Calculated properties

Au<sub>2</sub>Sn (I4/mmm) was studied in DFT (r2SCAN), where its EFG V<sub>zz</sub> (Sn) equals -20.3 ×10²¹ V/m² and its electric field gradient asymmetry η at the tin nucleus equals 0.00.

Within DFT (r2SCAN), ScPt<sub>3</sub>B (P4mm) is found to have a calculated band gap of 0.00 eV.

ScCmO<sub>3</sub> (Pnma) was studied in DFT (r2SCAN), where its electron mass parallel to the b-axis equals 2.8 mₑ, its m<sub>e</sub>* along a equals 2.8 mₑ and its electron effective mass along [001] equals 4.7 mₑ.

Within r²SCAN with HSE06 band edges, Zr<sub>La</sub> in LaV<sub>3</sub>O<sub>9</sub> (P2<sub>1</sub>/m) is found to have an E<sub>ZPL</sub> (hole capture, initial charge 0) of 2.67 eV, a relaxation energy for hole capture in charge state 0 of 0.80 eV, an avg. phonon energy (h⁺ capture at q = 0) of 76 meV, a classical barrier for nonradiative hole capture in charge state 0 of 1.09 eV, a free-to-bound emission peak (radiative hole capture, initial q = 0) of 1.87 eV and a full width at half maximum of the emission band at 300 K for hole capture at charge 0 of 0.61 eV.

Within DFT (r2SCAN), the (010) surface of Ti2Nb3N5 (C2/m) (4.3 Å film) is found to have a WF of 2.83 eV.

Within r²SCAN + SOC, p-type carriers in Cs<sub>2</sub>SiF<sub>6</sub> (Fm-3m) (remark: The holes are so heavy that they may hop rather than move in bands, which the calculation assumes) is found to have a S at carrier concentration 1e+18 cm⁻³ and T = 300 K of 889 uV/K, a S at carrier concentration 1e+19 cm⁻³ and T = 300 K of 691 uV/K, a S at carrier concentration 1e+20 cm⁻³ and T = 300 K of 492 uV/K and a S at carrier concentration 1e+21 cm⁻³ and T = 300 K of 292 uV/K.

FrMn(HSO<sub>4</sub>)(SO<sub>4</sub>)·2H<sub>2</sub>O (P1) was studied in r²SCAN+U shifted to the HSE06 gap, where its refractive index at 589 nm at 24° to the c axis equals 1.55, its principal refractive index at 589 nm (41° from a) equals 1.57 and its RI at 589 nm (vibration direction 51° from b) equals 1.58.

Within r²SCAN+rVV10, 1L-PbI<sub>2</sub>/1L-Mo<sub>0.25</sub>W<sub>0.75</sub>S<sub>2</sub> is found to have an interfacial binding energy (E<sub>b</sub>) of 11.83 meV/Å², an interlayer distance of 3.592 Å and an interface dipole of -0.062 eV.

Cs<sub>2</sub>AgPdF<sub>6</sub> (Fm-3m) was studied in DFT (r2SCAN), where its net magnetic moment μ equals 0.10 μB per atom.

Hf2IrGe (P21/m) was studied in DFT (r2SCAN), where its density of states at the Fermi level with spin-orbit coupling equals 0.63 per eV per atom.

Within r²SCAN+rVV10, non-crystalline tantalum barium germanium oxide (Ta<sub>0.76</sub>Ba<sub>0.15</sub>Ge<sub>0.09</sub>O<sub>2.23</sub>) (remark: a learned potential made the glass) is found to have an average Z*(Ba) of 2.91 e, an average Z*(Ge) of 4.01 e, an average Z*(O) of -2.35 e and an average Z*(Ta) of 5.85 e.

Within PBEsol+SOC, a (100)-oriented NpAs<sub>2</sub> surface (P4/nmm) (5.9 Å film) is found to have a N(E) within ~0.2 eV of E<sub>F</sub> of 1.819 states/eV per atom, a maximum local spin moment of 3.006 μB and a largest magnitude of the atomic orbital moment μ<sub>L</sub> of 3.338 μB.

Within DFT (r2SCAN), Sr<sub>3</sub>La(CN<sub>2</sub>)<sub>2</sub>F<sub>5</sub> (Cm) (remark: signs depend on the cell's orientation) is found to have a d31 coefficient of 0.7 pC/N, a d32 coefficient of -1.7 pC/N, a d33 coefficient of 1.6 pC/N and a d35 coefficient of -0.9 pC/N.

Within GW (G0W0@r²SCAN), LiHgPO4 (P-421m) is found to have a calculated band gap of 4.66 eV.

S<sub>F</sub> in trirutile Li<sub>2</sub>GeF<sub>6</sub> (site 8j at 0.31 0.31 0.35) was studied in hybrid DFT (HSE06) (remark: further charges may be stable), where its (−1/0) charge transition level above the VBM equals 5.57 eV and its (−1/0) charge transition level below the CBM equals 3.24 eV.

Within BEEF-vdW, UB2 (P6/mmm) is found to have a volume per atom of 11.1 Å^3/atom. Experimentally, UB2 (P6/mmm) has a volume of 11.28 Å³/atom (diffraction).